Calculated properties

alpha-Hf
functional: PBEsol
lowest zone-center optical phonon frequency (negative if imaginary): 79.74 cm⁻¹
αV/3 (300 K): 6.415 10⁻⁶/K
Grüneisen constant γ at 300 K: 1.149
CP(T = 300 K): 25.18 J/(mol K)
S_298.15: 44.94 J/(mol K)
measured: linear thermal expansion coefficient 6.12 10⁻⁶/K (298 K), Grüneisen parameter 0.98, heat capacity 26.1 J/(mol K) (hexagonal), standard entropy 43.6 J/(mol K) (298.15 K, evaluated compilation)

RbK3Br4 in Pm-3m
functional: PET-OMAD-S (machine-learned potential)
αV/3 (300 K): 41.11 10⁻⁶/K
Grüneisen constant γ at 300 K: 1.623
CP(T = 300 K): 208.64 J/(mol K)
S_298.15: 404.80 J/(mol K)

Li2BaSn in Fm-3m
functional: r2SCAN, harmonic, at constant volume
r²SCAN-calculated harmonic lattice heat capacity Cv at 298 K: 93.6 J/(mol K)

HoCoPd6 in Fm-3m
functional: a learned potential, quasi-harmonic to first order, at constant pressure, on a structure that the potential relaxed and DFT didn't
MLIP-predicted specific heat at constant pressure at 300 K: 197.6 J/(mol K)

HgZnSTe in R3m
functional: PBEsol
lowest zone-center optical phonon frequency (negative if imaginary): 33.19 cm⁻¹
αV/3 (300 K): 7.573 10⁻⁶/K
Grüneisen constant γ at 300 K: 0.838
CP(T = 300 K): 95.40 J/(mol K)
S_298.15: 166.20 J/(mol K)

MgTcP in P4/nmm
functional: r2SCAN, quasi-harmonic to first order, at constant pressure, with the electrons' part, if any
r2SCAN isobaric heat capacity at 300 K: 68.4 J/(mol K)

TaMo3 in P4/mmm
functional: PBEsol
S_298.15: 117.80 J/(mol K)

NaMgSb in P4/nmm
functional: PBEsol, quasi-harmonic to first order, at constant pressure, with the electrons' part, if any
PBEsol specific heat at constant pressure at 300 K: 73.8 J/(mol K)

rock salt MgS
functional: PET-OMAD-S (machine-learned potential)
αV/3 (300 K): 19.58 10⁻⁶/K
Grüneisen constant γ at 300 K: 1.958
CP(T = 300 K): 46.68 J/(mol K)
S_298.15: 51.00 J/(mol K)
measured: linear thermal expansion coefficient 14.6 10⁻⁶/K (cubic), heat capacity 45.6 J/(mol K) (298.15 K, evaluated compilation), standard entropy 50.3 J/(mol K) (cubic, 298 K)

Ba2Cu3P4 in Ibam
functional: PBEsol, quasi-harmonic to first order, at constant pressure, with the electrons' part, if any
PBEsol specific heat at constant pressure at 300 K: 215.1 J/(mol K)

KBa in Pm-3m
functional: PBEsol
αV/3 (300 K): 33.12 10⁻⁶/K
Grüneisen constant γ at 300 K: 1.014
CP(T = 300 K): 53.12 J/(mol K)
S_298.15: 123.96 J/(mol K)

RuPd in P4/mmm
functional: PET-OMAD-S (machine-learned potential)
αV/3 (300 K): 10.13 10⁻⁶/K
Grüneisen constant γ at 300 K: 2.820
CP(T = 300 K): 48.48 J/(mol K)
S_298.15: 65.36 J/(mol K)

KMgBS3 in P213
functional: a learned potential, quasi-harmonic to first order, at constant pressure, on a structure that the potential relaxed and DFT didn't
MLIP-predicted specific heat at constant pressure at 300 K: 128.4 J/(mol K)

AgBiOBr2 in P4/nmm
functional: PET-MAD, harmonic (on a structure that the potential relaxed and DFT didn't)
ω_upper/ω_lower of the lowest phonon gap (MLIP, 1 if none): 1.56
vibrational zero-point energy calculated with a machine learning force field: 25.5 meV/atom
vibrational entropy at 298 K by a learned potential: 217.5 J/(mol K)
harmonic heat capacity at 298 K by a learned potential: 118.0 J/(mol K)

SrCaSi in Pnma
functional: r2SCAN, harmonic, at constant volume
r²SCAN-calculated harmonic lattice heat capacity Cv at 298 K: 71.1 J/(mol K)

rock salt MgSe
functional: PBEsol
αV/3 (300 K): 16.76 10⁻⁶/K
Grüneisen constant γ at 300 K: 1.706
CP(T = 300 K): 48.24 J/(mol K)
S_298.15: 66.22 J/(mol K)
measured: heat capacity 47.98 J/(mol K) (rock salt, 298 K), standard entropy 62.76 J/(mol K) (rock salt, 298 K)

antiperovskite Ca3NGe
functional: PBEsol
lowest zone-center optical phonon frequency (negative if imaginary): 117.2 cm⁻¹
αV/3 (300 K): 12.38 10⁻⁶/K
Grüneisen constant γ at 300 K: 1.245
CP(T = 300 K): 117.75 J/(mol K)
S_298.15: 159.10 J/(mol K)

rock salt ScP
functional: PBEsol
αV/3 (300 K): 9.291 10⁻⁶/K
Grüneisen constant γ at 300 K: 1.436
CP(T = 300 K): 44.42 J/(mol K)
S_298.15: 45.76 J/(mol K)

Hf2TiGeO8 in I-4
functional: a learned potential, harmonic, on a structure that the potential relaxed and DFT didn't
ω_upper/ω_lower of the lowest phonon gap (MLIP, 1 if none): 1
vibrational zero-point energy calculated with a machine learning force field: 76.2 meV/atom
vibrational entropy at 298 K by a learned potential: 205 J/(mol K)

TiAl3-type TlPd3
functional: PBEsol
lowest zone-center optical phonon frequency (negative if imaginary): 120.7 cm⁻¹
αV/3 (300 K): 12.90 10⁻⁶/K
Grüneisen constant γ at 300 K: 2.539
CP(T = 300 K): 100.80 J/(mol K)
S_298.15: 161.80 J/(mol K)

Sc2HfZrN4 in P4/mmm
functional: r2SCAN, harmonic
r2SCAN ratio of the top to the bottom of the first phonon gap (1 if gapless): 1.11
zero-point energy (ZPE) calculated with r2SCAN: 67.1 meV/atom
S_vib(298 K, r2SCAN): 137.6 J/(mol K)
r²SCAN-calculated harmonic lattice heat capacity Cv at 298 K: 152.8 J/(mol K)

ZnCd3S4 in P-43m
functional: PBEsol
αV/3 (300 K): 4.671 10⁻⁶/K
Grüneisen constant γ at 300 K: 0.559
CP(T = 300 K): 184.40 J/(mol K)
S_298.15: 276.72 J/(mol K)

defect chalcopyrite ZnGa2Se4 in I-4
functional: PBEsol
lowest zone-center optical phonon frequency (negative if imaginary): 77.33 cm⁻¹
αV/3 (300 K): 8.472 10⁻⁶/K
Grüneisen constant γ at 300 K: 0.656
CP(T = 300 K): 165.90 J/(mol K)
S_298.15: 253.82 J/(mol K)
measured: ZnGa2Se4 (phase not stated): heat capacity 166.6 J/(mol K) (300 K, smoothed values)

cubic perovskite CsCaF3 in Pm-3m
functional: a learned potential, harmonic, on a structure that the potential relaxed and DFT didn't
ω_upper/ω_lower of the lowest phonon gap (MLIP, 1 if none): 1.03
vibrational zero-point energy calculated with a machine learning force field: 36.7 meV/atom
vibrational entropy at 298 K by a learned potential: 162.0 J/(mol K)

O1-CoO2 in P-3m1, double counting: following, kelvin: 600
functional: PBEsol+DMFT at 600 K
magnetic-ion character at the poorer band edge in DMFT, set to 0 if gapless or if a wide band determines the gap: 0.0 %
electronic heat capacity coefficient by DMFT: 18.9 mJ/(mol K²)

B2 ScCu in Pm-3m
functional: PBEsol
αV/3 (300 K): 13.17 10⁻⁶/K
Grüneisen constant γ at 300 K: 1.577
CP(T = 300 K): 49.56 J/(mol K)
S_298.15: 74.98 J/(mol K)

Sc4NiPd3Sb4 in P-43m
functional: PBEsol
αV/3 (300 K): 9.643 10⁻⁶/K
Grüneisen constant γ at 300 K: 1.677
CP(T = 300 K): 286.4 J/(mol K)
S_298.15: 393.1 J/(mol K)

ScTi3Ru4 in Im-3m
functional: PBEsol
αV/3 (300 K): 7.088 10⁻⁶/K
Grüneisen constant γ at 300 K: 1.737
CP(T = 300 K): 186.00 J/(mol K)
S_298.15: 216.48 J/(mol K)

RuCu2Al3 in P4/mmm
functional: PBEsol
lowest zone-center optical phonon frequency (negative if imaginary): 121.4 cm⁻¹
αV/3 (300 K): 12.22 10⁻⁶/K
Grüneisen constant γ at 300 K: 1.976
CP(T = 300 K): 138.66 J/(mol K)
S_298.15: 165.12 J/(mol K)

Na3GdMn2O6 in P-1
functional: a learned potential, quasi-harmonic to first order, at constant pressure, on a structure that the potential relaxed and DFT didn't
MLIP-predicted specific heat at constant pressure at 300 K: 251 J/(mol K)

2H-CuAlO2
functional: PET-OMAD-S (machine-learned potential)
lowest zone-center optical phonon frequency (negative if imaginary): 70.25 cm⁻¹
αV/3 (300 K): 6.639 10⁻⁶/K
CTE perpendicular to c at 300 K: 10.63 10⁻⁶/K
αc at 300 K: -1.341 10⁻⁶/K
Grüneisen constant γ at 300 K: 1.145
CP(T = 300 K): 71.96 J/(mol K)
measured: CuAlO2 (delafossite, R-3m): linear thermal expansion coefficient 11.2 10⁻⁶/K (along a, 298 to 1273 K), linear thermal expansion coefficient 4.1 10⁻⁶/K (along c)

In4SbAs3 in P-43m
functional: PET-OMAD-S (machine-learned potential)
αV/3 (300 K): 6.574 10⁻⁶/K
Grüneisen constant γ at 300 K: 0.751
CP(T = 300 K): 192.16 J/(mol K)
S_298.15: 324.64 J/(mol K)